First-principles data

HfSbTe (No. 129); r2SCAN+D4; solar absorptivity of a planar surface: 52 %; polarization contrast in reflectance at 1064 nm: 6 points
pyrite-type NiS2; r²SCAN; density of states within about 0.4 eV of the Fermi energy: 0.718 states/eV per atom
Ti2NbCu (P4/mmm); r2SCAN+rVV10; cell volume per atom: 16 Å³ per atom
Os2FeSn (No. 225); r²SCAN; net magnetization: 1.1 μB/atom
wurtzite MgTe; PBE+D3; cell volume per atom: 34 Å³ per atom; vs expt.: volume = 33.00 Å³/atom (diffraction)
GdYF6 (No. 11); r²SCAN; cell volume per atom: 12 Å³ per atom
Na2BiSbO4 (No. 1); LAK; hole effective mass (harmonic mean over directions): 1.251 m_0
ReCoIr6 (No. 129); r²SCAN; largest site-resolved magnetic moment: 2.10 μB; magnetization: 0.00 T; magnitude of the spin polarization at the Fermi level: 0.0 %; ferromagnetic stabilization energy relative to the lowest competing magnetic order: -2 meV per magnetic atom
Cd2Ge2N3Br3 (R3); HSE06; calculated minimum direct band gap: 0.651 eV
Ca2ZnN2 (No. 139), at 4 GPa; GGA-PBE; minimum optical phonon frequency ω_min at the Γ point (imaginary modes negative): 158.4 cm-1
MnNbF6 (P-1); r2SCAN+U; D_calc: 3.66 g/cc; decomposition energy (negative if stable): -7 meV per atom
Rb3TlAs2(112) surface (No. 72); r2SCAN+rVV10; surface energy γ: 0.4 J/m2
tetragonal HfO2, at 4 GPa; GGA-PBEsol (remark: doubtful); static dielectric constant ε_0: 44; vs expt.: HfO2 (phase not stated) at ambient pressure: static permittivity = 25 (bulk value)
Ag2Hg (Immm); r²SCAN; cell volume per atom: 19 Å³ per atom
Li3ZnAlS4 (No. 4); r2SCANh; calculated energy band gap: 4.9 eV
CaPt4Si4 (No. 97); GGA-PBE; cell volume per atom: 18 Å³ per atom
PbF4 (No. 127), no spin; r²SCAN; calculated energy band gap: 3.2 eV
SrNiTi2O6 (No. 146); r2SCAN+U; calculated energy band gap: 3.5 eV
LiSr2AlO4 (Cmc21); r²SCAN; D_calc: 4.20 g/cc; cohesive energy: 5.43 eV atom⁻¹
ScZnAl (No. 74); r²SCAN; cell volume per atom: 17 Å³ per atom
Cs3Rh4P4 (No. 99); r2SCAN+rVV10; formation enthalpy: -0.7 eV atom⁻¹
Li2CrO4 (R3); GGA-PBE; calculated min. direct gap: 2.90 eV
Ba2H3I (No. 164); PET-OMAD; isochoric thermal pressure coefficient γ_V (ML potential, 300 K): 2.39 MPa/K
CaCl2 (No. 189); r2SCAN+rVV10; D_calc: 2.77 g/cc; decomposition energy (negative if stable): 47 meV per atom; cohesive energy: 4.37 eV atom⁻¹; vs expt.: CaCl2 (Pnnm): density = 2.15 g/cm³ (given as specific gravity), cohesive energy = 290.8 kcal/mol (standard atomization enthalpy)